- Sr₂CaP₄ [Fdd2]: r2SCAN+rVV10 stiffness matrix element C11 96.5 GPa, stiffness matrix element C12 26.7 GPa, stiffness matrix element C13 28.9 GPa, stiffness matrix element C22 73.3 GPa, stiffness matrix element C23 36.2 GPa, stiffness matrix element C33 94.2 GPa
- B3As2Sb [P3m1]: DFT (PBEsol) frequency of the lowest Γ-point optical mode (negative values denote imaginary frequencies) 97.42 1/cm, direction-averaged lattice contribution to the thermal conductivity at 300 K 313.8 W m⁻¹ K⁻¹, 300 K lattice thermal conductivity (LTC) transverse to the c axis 383.5 W m⁻¹ K⁻¹, κph ∥ c at 300 K 174.3 W m⁻¹ K⁻¹, mean κ_lat of the monoisotopic crystal at T = 300 K 370.3 W m⁻¹ K⁻¹
- CsNaY₃(O₂)F₉ [P-6m2]: r2SCAN+rVV10 E_f -3.79 eV atom⁻¹
- Pt2SSe3 [P3m1], Fe substituting for Pt (next to 3 S and 3 Se), 1 in 8: rev-vdW-DF2 density of states within about 0.4 eV of the Fermi energy 0.298 states/eV per atom, spin polarization P close to the Fermi level -25.60 %, total spin magnetic moment of the cell 1.023 Bohr magnetons, largest atomic spin magnetic moment 0.988 Bohr magnetons
- LaRuSi₃ [I4mm]: DFT (r2SCAN) theoretical density 5.94 g/cm³, formation energy with respect to competing phases 4 meV per atom, cohesive energy 5.58 eV atom⁻¹, electronic DOS g(EF) 0.37 per eV per atom
- hafnon (HfSiO₄), O vacancy next to the O vacancy (V_O–V_O): PBE0 binding energy of the complex (energy cost of separating the pair) for V_O[2+] + V_O[2+] ⇌ (V_O-V_O)[4+] 0.92 eV, binding energy of the complex (energy cost of separating the pair) for V_O[0] + V_O[2+] ⇌ (V_O-V_O)[2+] 0.98 eV, binding energy of the complex (energy cost of separating the pair) for V_O[0] + V_O[+] ⇌ (V_O-V_O)[+] 1.22 eV, binding energy of the complex (energy cost of separating the pair) for V_O[0] + V_O[0] ⇌ (V_O-V_O)[0] 0.17 eV, binding energy of the complex (energy cost of separating the pair) for V_O[2−] + V_O[0] ⇌ (V_O-V_O)[2−] 0.62 eV, binding energy of the complex (energy cost of separating the pair) for V_O[2−] + V_O[−] ⇌ (V_O-V_O)[3−] 0.43 eV
- MgCo₂BiO₆ [R3]: r2SCAN+rVV10 density of states within about 0.4 eV of the Fermi energy 0.252 states/eV per atom
- tetragonal SrTiO₃ [I4/mcm], (001) plane strained biaxially by -3%, remaining dimensions unchanged: LAK calculated minimum direct energy gap 2.882 eV; vs lab value: unstrained SrTiO3 (perovskite, I4/mcm): band gap 3.26 eV (single crystal, 3 K, optical absorption)
- Rb₂Tl₂SnCl₆ [C2/m]: r2SCAN+rVV10 E_hull 68 meV per atom, cohesive energy 3.17 eV atom⁻¹, theoretical density 4.04 g/cm³, spin-orbit-corrected formation energy per atom -1.527 eV atom⁻¹
- In4Te3Se [Pmn21]: r2SCAN+rVV10 shifted to the HSE06 gap refractive index extrapolated to infinite wavelength 3.20, electronic part of the relative permittivity (εel) 10.2, refractive index at 589 nm 3.75, zero-frequency electronic birefringence Δn(0) 0.374, double refraction for 589 nm light 0.995, direct absorption onset at α = 1 μm⁻¹ 1.11 eV
- trigonal Ag₂BaS₂(0001) deposited on monoclinic TaON(100): r2SCAN+rVV10 interface separation energy 0.525 J m⁻², shortest interfacial contact distance 2.32 Å, interfacial dipole -0.205 eV
- NaSr₂InBr₆ [R3]: MACE-MPA-0 (machine-learned potential) E_f -1.87 eV atom⁻¹
- WV₃O₈ [Cmmm], (001) plane strained biaxially by +2%: DFT (r2SCAN) longest W bond length in the first coordination shell 1.960 Å, εzz (z normal to the (001) plane) -1.373 %
- KLaPuCl₆ [P-31c]: r2SCAN+rVV10 E_f -2.48 eV atom⁻¹
- Tl₃Ga₉O₂S₁₃ [P-6]: DFT (r2SCAN) root-mean-square displacement of sulfur along the c axis at 298 K 0.151 Å, rms vibrational amplitude of sulfur in a direction perpendicular to c at 298 K 0.119 Å
- Ti2NbZn2 [P-1]: DFT (r2SCAN) E_f -0.10 eV atom⁻¹
- LiBaGdS₃ [C2/m]: r2SCAN shifted to the HSE06 gap direct absorption onset at α = 1 μm⁻¹ 3.08 eV, calculated offset of the absorption onset above the band gap 0.50 eV, direct absorption onset at α = 10 μm⁻¹ 3.70 eV, direct optical absorption coefficient α at λ = 589 nm 0.00 per μm, η_max of an ideal 0.5 μm thick solar cell (direct transitions only) 3.6 %
- K₂TeO₂F₄ [I4/m]: DFT (r2SCAN) O 2p PDOS per atom integrated over occupied states 5.0, occupied O 2p band center relative to the valence band maximum -0.84 eV, F 2p PDOS per atom integrated over occupied states 5.6, occupied F 2p band center relative to the valence band maximum -3.42 eV
- HfPd6In [P4/mmm]: DFT (PBEsol) frequency of the lowest Γ-point optical mode (negative values denote imaginary frequencies) 96.86 1/cm
- Ni₈Rh₂Sn [C2/m]: DFT (r2SCAN) saturation magnetization 0.54 T, DOS spin polarization at EF -57 %
- Ti₃FeNi₂ [P4/mmm]: r2SCAN + SOC orbital moment μL of Ni for spins parallel to the c axis 0.008 Bohr magnetons, orbital moment μL of Ni for spins parallel to the a axis 0.003 Bohr magnetons
- AgCuAlGaSe₂Te₂ [P2], superlattice period 2 + 2: DFT (r2SCAN) me* 0.12 m_e
- P63/mmc Ti2AlC(0001) on I4/mmm ZrAl3(001), fit 2: r2SCAN+rVV10 interface separation energy 3.94 J m⁻², shortest interfacial contact distance 2.62 Å, contact potential difference Φ(Ti₂AlC) − Φ(ZrAl₃) 0.575 eV
- Sr3Pt4Sb4 [Immm]: r2SCAN+rVV10 ⟨q_Bader⟩(Sr) 1.44 e, ⟨q_Bader⟩(Pt) -1.06 e, ⟨q_Bader⟩(Sb) -0.02 e
- CaRu2Sb2 [I4/mmm], 121Sb Mössbauer spectrum: DFT (r2SCAN) isomeric shift of Sb referred to InSb 1.72 mm/s, Sb quadrupole coupling constant -6.52 mm/s, antimony electric field gradient (Vzz) 14.9 ×10²¹ V/m², ηQ(Sb) 0.00
- Zr₂CoP [P2₁/m]: DFT (r2SCAN) Zr 4d partial density of states at the Fermi level per eV per Zr atom 0.74, Co 3d partial density of states at the Fermi level per eV per Co atom 0.74, P 3p partial density of states at the Fermi level per eV per P atom 0.15
- Ti2NbCu [Fm-3m]: DFT (PBEsol) bulk modulus 146 GPa
- ScHf₄Zr₃N₈ [R-3m]: DFT (r2SCAN) spectral width of the indefinite-permittivity range 0.00 eV, mean imaginary part of the interband dielectric function from 800 to 2500 nm 17
- Ga₃BN₂P₂ [P-4m2]: DFT (r2SCAN) E_f -0.40 eV atom⁻¹
- ZrTiGa2 [P4/mmm]: DFT (r2SCAN) stiffness matrix element C11 173 GPa, stiffness matrix element C12 82.4 GPa, stiffness matrix element C13 79.0 GPa, stiffness matrix element C33 189 GPa, stiffness matrix element C44 101 GPa, stiffness matrix element C66 69.7 GPa
- rocksalt CaS, Cl at the S position (Cl_S): hybrid DFT (HSE06) ε(+/0) − Ev 3.37 eV, Ec − ε(+/0) 0.05 eV
- Nb₃S₂ [I4/mmm]: r2SCAN+rVV10, at 300 K with vibrations vibrationally corrected r²SCAN volume at 300 K 17.33 Å³ per atom